DFT results

At the HSE06 level, calcium ferrite-type CaAl2O4 shows a calculated least direct gap of 6.75 eV.
At the HSE06 level, CaCr3O(PO4)3 (No. 11) shows a calculated least direct gap of 3.40 eV, a density of 3.52 g/cm³ and an energy above competing phases of 20 meV/atom.
At the HSE06 level, RbPbAsO4 (Pnma) shows a calculated least direct gap of 4.92 eV and a calculated band gap with spin-orbit coupling of 4.68 eV.
According to HSE06, LiCu2AsS4 (No. 121) has a calculated least direct gap of 1.78 eV and a calculated band gap with spin-orbit coupling of 1.68 eV.
At the HSE06 level, Cu3Ga7Se12 (No. 8) shows a calculated least direct gap of 0.46 eV, a calculated band gap with spin-orbit coupling of 0.45 eV and a calculated least direct gap with spin-orbit coupling of 0.45 eV.
At the r2SCAN level, RbAgTiF6 (No. 149) shows a calculated least direct gap of 2.99 eV.
At the HSE06 level, K2ZnSe2 (Ibam) shows a calculated least direct gap of 3.30 eV, a calculated band gap with spin-orbit coupling of 3.18 eV and a calculated least direct gap with spin-orbit coupling of 3.18 eV. Measurements on K2ZnSe2 (Ibam) find a band gap of 3.4 eV (powder, diffuse reflectance).
At the HSE06 level, FePaOsO6 (C2/c) shows a calculated least direct gap of 2.53 eV.
At the HSE06+D3 level, C7H2N2S2F3 (No. 2) shows a calculated least direct gap of 1.92 eV, a density of 1.90 g/cm³ and an energy above competing phases of 365 meV/atom.
At the r2SCAN level, Cu2Nb4O11 (No. 9) shows a calculated least direct gap of 1.41 eV.
According to HSE06, C14H14CdN4S2 (No. 14) has a calculated least direct gap of 4.67 eV and a calculated band gap with spin-orbit coupling of 4.67 eV.
At the HSE06 level, Pb3Cd2O8 (No. 186) shows a calculated least direct gap of 1.23 eV.